Computed values

compound; space group; case; method; result; measured
Sr4SbAsN; Cmcm; -; r²SCAN+rVV10; "quadrupole coupling size (As) 14.8 MHz; highest NQR line (As) 7.48 MHz"; -
PtV5Te12; Cm; -; r²SCAN+rVV10; net magnetic moment 0.42 μB/atom; -
V3Te4Se2; C2/m; -; r²SCAN+rVV10; density 6.20 g/cm³; -
Fd-3m La2Hf2O7(110) on Fm-3m GeTe(110); -; -; r²SCAN+rVV10 with HSE06 band edges; "valence offset (film less substrate) -3.27 eV; conduction offset (film less substrate) 2.35 eV"; -
TbSF; P4/nmm; S antisite on the F site, Δμ at the growth limit of lowest defect ΔHf; r²SCAN with HSE06 band edges; formation energy with Fermi level in mid gap 1.81 eV; -
AgTaS3; Cmcm; substitutional vanadium impurity at the Ta site; r²SCAN with HSE06 band edges; "unpaired electrons (charge 0) 0.00; unpaired electrons (charge -1) 1"; -
KTaO3; Pm-3m; -; r2SCAN meta-GGA; "elastic constant (C11) 462 GPa; elastic constant (C12) 82.8 GPa; elastic constant (C44) 108 GPa"; C11 431 GPa (cubic, single crystal, 298 K), C12 102.7 GPa (cubic perovskite, single crystal, Brillouin scattering), C44 99 GPa (cubic perovskite, single crystal, Brillouin scattering)
Ba6Sr3Pt; Cmcm; -; r2SCAN meta-GGA; calculated band gap 0.00 eV; -